Simulation summary

According to r²SCAN, RuRhIn2 (P4/mmm, tetragonal) has an unscreened Drude plasma energy of 4.92 eV, a minimum unscreened plasma energy over polarizations of 4.73 eV, a position of the lowest plasmon resonance of 12.65 eV, a solar absorptance of an opaque sample of 46 %, a VLT (10 nm film) of 30 % and a width of the hyperbolic region of 0.00 eV.

At the r2SCAN+U shifted to the HSE06 gap level, Tl2AgUBr8 (P2/m, monoclinic) shows an index of refraction for b-polarized light (589 nm) of 2.18, a refractive index at 589 nm at 34° to the c axis of 2.06 and a principal refractive index at 589 nm (40° from a) of 2.22.

According to r²SCAN, CrV2Te4 (Cm) has an elastic tensor component C11 of 91.5 GPa, an elastic tensor component C12 of 33.7 GPa, an elastic tensor component C13 of 25.3 GPa, an elastic tensor component C22 of 105 GPa, an elastic tensor component C23 of 43.0 GPa and an elastic tensor component C33 of 111 GPa.

At the r²SCAN level, NaTm(SO4)2 (P2_1/m, monoclinic) (at 300 K) shows a wavenumber below which modes carry 50% of the heat in a polycrystal with 100 nm grains of 59 1/cm and a wavenumber below which modes carry 90% of the heat in a polycrystal with 100 nm grains of 263 1/cm.

According to HSE12s, Ti2Mo2S5Te3 (P3m1) (+0.75% uniaxial strain along [1-100]) has a theoretical energy gap of 0.00 eV.

According to GGA-PBEsol, Ni2PdSi2 (P4/mbm, tetragonal) has a softest optical mode frequency at q = 0 (negative if unstable) of 45.74 1/cm, a basal-plane ρ_e-ph at room temperature of 18.38 micro-ohm cm, a phonon-limited electrical resistivity ρ_c at room temperature of 22.80 micro-ohm cm, an electron-phonon coupling constant λ of 0.141 and an electron mean free path (EMFP) at room temperature of 17.09 nm.

At the MACE-MPA-0 (machine-learned potential) level, Cu2GaAlTe2Se2 (C2) shows a softest optical mode frequency at q = 0 (negative if unstable) of 54.44 1/cm.

At the r2SCANh level, copper indium telluride (I-42d, tetragonal) shows a unit-cell parameter a of 6.224 Å and a length of lattice vector c of 12.475 Å. When it is measured, a = 6.205, c = 12.363 Å (chalcopyrite).

According to LDA, tungsten (Fd-3m, cubic) (+2.25% biaxial strain in the (001) plane, other dimensions held) has a density of states within about 0.2 eV of the Fermi energy of 1.399 states/eV per atom, an elastic strain energy of 29.90 meV atom⁻¹ and an average in-plane stress (tensile positive) of 12.68 GPa.

According to r²SCAN, Mg2ZnWN4 (I-42m, tetragonal) (remark: without LO-TO splitting) has a highest Γ-point phonon frequency of 903 1/cm.

At the r2SCAN+U level, Ge2V2O7 (C2/c) shows a net spin moment of 0.00 Bohr magnetons per atom.

At the PET-MAD-S 1.6 (machine-learned potential) level, CdPbSeTe (P4/nmm, tetragonal) shows a V/N of 29.7 Å³/atom.

According to MACE-MPA-0 (machine-learned potential), Hf3BN (R3m, rhombohedral) has a softest optical mode frequency at q = 0 (negative if unstable) of 77.25 1/cm.

According to r²SCAN, CaPbBi2O6 (R3) has a distance to the convex hull of 29 meV atom⁻¹, a cohesive energy of 4.25 eV/atom, a ρ_calc of 8.12 g cm⁻³ and a formation energy per atom including spin-orbit coupling of -1.480 eV/atom.

According to r2SCAN and HSE06, TlFeS2 (C2/m) has a strongest IR peak position of 309 1/cm, an integrated molar absorption coefficient of the strongest IR band of 321 km/mol, an IR intensity summed over all modes of 814 km/mol and an ω_LO,max of 397 1/cm.

At the r²SCAN level, Ca2PtZn7 (P-4m2) shows a Fermi-level DOS including spin-orbit effects of 0.42 per eV per atom and a cohesive energy including spin-orbit coupling of 2.32 eV/atom.

At the r²SCAN level, CaPd3P (P4/nmm, tetragonal) shows an interband imaginary permittivity ε″ at 0.5 eV of 29, an interband imaginary permittivity ε″ at 0.75 eV of 26, an interband imaginary permittivity ε″ at 1 eV of 29, an interband imaginary permittivity ε″ at 1.25 eV of 23, an interband imaginary permittivity ε″ at 1.5 eV of 23 and an interband imaginary permittivity ε″ at 2 eV of 18.

According to r²SCAN, BaMg2ZnGa (I4mm, tetragonal) has an interband imaginary permittivity ε″ at 3 eV of 8.0 and an interband imaginary permittivity ε″ at 5 eV of 3.7.

According to r²SCAN, a configurationally random alloy of Ru0.25Ge0.75O2 (P4_2/mnm, tetragonal) has an average first-neighbour Ru–O interatomic distance of 1.96 Å and an average first-neighbour Ge–O interatomic distance of 1.90 Å.

At the RS-DDH level, In5NP4 (I-4, tetragonal) shows a theoretical smallest direct gap of 0.734 eV.

At the HSE06 level, SrGa2Te4 (Cccm, orthorhombic) shows a theoretical smallest direct band-gap energy E_g,dir of 1.23 eV, a theoretical band-gap energy (incl. SOC) of 0.85 eV and a theoretical SOC-corrected minimum direct gap of 1.16 eV. When SrGa2Te4 (I4/mcm) is measured, the band gap is 0.93 eV (powder, 295 K, diffuse reflectance).

According to r²SCAN, Sr2PdZn3Ga4 (P-4m2, tetragonal) has an interband imaginary permittivity ε″ at 3 eV of 9.3 and an interband imaginary permittivity ε″ at 5 eV of 5.6.

According to r2SCAN+rVV10, YAuSnSeS2 (Cmcm, orthorhombic) has an occupation n_4d per Y atom of 1.7, an occupation n_5d per Au atom of 9.5, an occupied Au 5d band centre relative to the VBM of -4.51 eV, an occupation n_5s per Sn atom of 1.9, an occupied Sn 5s band centre relative to the VBM of -6.31 eV and an occupation n_5p per Sn atom of 1.7.

At the r²SCAN level, MgSiO3 (Pbcn) shows a distance to the convex hull of 6 meV atom⁻¹, a cohesive energy of 6.04 eV/atom and a ρ_calc of 3.10 g cm⁻³. Experimentally, MgSiO3 (Pbcn) has a density of 3.101 g/cm³ (protoenstatite, X-ray density).